| formula | space group | case | method | result | measured |
|---|---|---|---|---|---|
| baddeleyite-type HfO2 | - | under biaxial strain of -2% in the (010) plane | r²SCAN | average volume per atom 11.1 Å³/atom | unstrained HfO2 (P21/c): volume = 11.53 Å³/atom (diffraction) |
| Nb2PtPd9 | P4/mmm | - | r²SCAN | unit-cell parameter a 3.933 angstrom; cell length c 11.81 angstrom | - |
| Cs3AsTe3 | C2/m | - | HSE | theoretical energy band gap 1.89 eV | - |
| Cu2FeSnS4 | Fmm2 | - | GGA-PBEsol | maximum spin magnetic moment on a single atom 2.977 μB | - |
| Zn2In | Fd-3m | - | r²SCAN | imaginary dielectric function ε_2 (interband only) at 3 eV 2.5; imaginary dielectric function ε_2 (interband only) at 5 eV 0.66 | - |
| La2FeRhSi2 | P-4m2 | - | r²SCAN | Fermi-level density of states 0.77 per eV per atom | - |
| C16H6CoN10 | P2_1/c | - | HSE | theoretical energy band gap 3.44 eV | - |
| LuOs2Al10 | Cmcm | - | r²SCAN | charge-current spin polarization P_j (majority spin positive) 0.00 %; smallest principal value of the plasma frequency tensor 1.86 eV; maximum plasma frequency over all directions 2.30 eV; ρ × λ 38.7 10⁻¹⁶ Ω m²; minimum ρλ over the transport axes 33.7 10⁻¹⁶ Ω m²; ρλ figure of merit along the least favorable axis 46.8 10⁻¹⁶ Ω m² | - |
| Ti3MoC4 | R-3m | - | r²SCAN | mean ε2 over 800–2500 nm (interband only, no Drude term) 36 | - |
| ZnAl2S4 | Fd-3m | - | r²SCAN | electron effective mass m* 0.44 mₑ | - |
| RbHS | P2_1/m | - | HSE | mean distance between the rubidium site and the 10 closest atoms 3.398 angstrom | - |
| Hf8C2O | C2/m | - | r²SCAN | mass density 12.81 g/cm^3; E_hull (compound itself excluded from the hull) 84 meV per atom; cohesive energy (E_coh) 7.15 eV/atom; density of states at the Fermi level 0.37 per eV per atom | - |